Computed values

PBEsol gives Hf2NiGa3 intermetallic (R-3m, rhombohedral) a shear modulus of 84 GPa and a Young's modulus of 212 GPa. r2SCAN gives Ni6Ge2B (P-62m, hexagonal) a shear modulus of 75.5 GPa, a Young's modulus of 202 GPa, a Poisson ratio of 0.34, a density of 8.82 g/cm³, a hydrostatic bulk modulus of 206 GPa and a universal anisotropy index of 1.1. r2SCAN+rVV10 predicts that MnCrSe4 (manganese chromium selenide) (P2/m, monoclinic) has a shear modulus of 20.8 GPa, a Young's modulus of 54.1 GPa, a Poisson ratio of 0.30, a density of 5.70 g/cm³, a hydrostatic bulk modulus of 41.0 GPa and a universal anisotropy index of 1.9. r2SCAN gives Ti3MoAl2 intermetallic (P-3m1, trigonal) a shear modulus of 76 GPa and a Young's modulus of 193 GPa. r2SCAN+U gives Li4Mn3Ti5O16 (lithium manganese titanium oxide) (P1, triclinic) a shear modulus of 60 GPa and a Young's modulus of 154 GPa. r2SCAN+rVV10 predicts that C12H8Ca2O6 (P21/c) has a shear modulus of 16.3 GPa, a Young's modulus of 42.7 GPa, a Poisson ratio of 0.31, a density of 1.97 g/cm³, a hydrostatic bulk modulus of 30.5 GPa and a universal anisotropy index of 3.0. r2SCAN gives Ca2CuSi2 (calcium copper silicide) (C2/m, monoclinic) a shear modulus of 46.1 GPa, a Young's modulus of 111 GPa, a Poisson ratio of 0.20, a density of 3.25 g/cm³, a hydrostatic bulk modulus of 60.4 GPa and a universal anisotropy index of 0.22. r2SCAN gives Ba3ZnPtO6 (barium zinc platinum oxide) (R-3c, rhombohedral) a shear modulus of 39.9 GPa, a Young's modulus of 107 GPa, a Poisson ratio of 0.34, a density of 7.52 g/cm³, a hydrostatic bulk modulus of 111 GPa and a universal anisotropy index of 1.2. r2SCAN predicts that ThTc2Si2 (thorium technetium silicide) (I4/mmm, tetragonal) has a shear modulus of 31.1 GPa, a Young's modulus of 87.6 GPa, a Poisson ratio of 0.41, a density of 9.04 g/cm³, a hydrostatic bulk modulus of 157 GPa and a universal anisotropy index of 4.4. r2SCAN predicts that Na4NpSe5 (sodium neptunium selenide) (I4/m, tetragonal) has a shear modulus of 16 GPa and a Young's modulus of 40 GPa. r2SCAN predicts that TaW4 intermetallic (R-3m, rhombohedral) has a shear modulus of 137 GPa and a Young's modulus of 356 GPa. Experiment gives Ta0.2W0.8 (alloy, Im-3m) a Young's modulus of 321 GPa (polycrystal, powder metallurgy, read from smoothed curve). r2SCAN+rVV10 predicts that CrTiSe4 (chromium titanium selenide) (P2/m, monoclinic) has a shear modulus of 15.7 GPa, a Young's modulus of 41.1 GPa, a Poisson ratio of 0.31, a density of 5.29 g/cm³, a hydrostatic bulk modulus of 31.4 GPa and a universal anisotropy index of 4.8. r2SCAN gives cubic BaZrO3 a shear modulus of 101 GPa and a Young's modulus of 250 GPa. In the lab, it shows a shear modulus of 103 GPa and a Young's modulus of 240.5 GPa (polycrystal, 96% dense, 298 K). r2SCAN gives monoclinic MoO2 (P2_1/c, monoclinic) a shear modulus of 133 GPa and a Young's modulus of 345 GPa. r2SCAN gives Ta2NbSe4 (tantalum niobium selenide) (C2/m, monoclinic) a shear modulus of 57.6 GPa, a Young's modulus of 144 GPa, a Poisson ratio of 0.25, a density of 9.03 g/cm³, a hydrostatic bulk modulus of 93.0 GPa and a universal anisotropy index of 0.27. r2SCAN+rVV10 predicts that Mg2Al2Te2S3 (P-3m1, trigonal) has a shear modulus of 21.5 GPa, a Young's modulus of 54.0 GPa, a Poisson ratio of 0.25, a density of 3.49 g/cm³, a hydrostatic bulk modulus of 34.1 GPa and a universal anisotropy index of 1.3.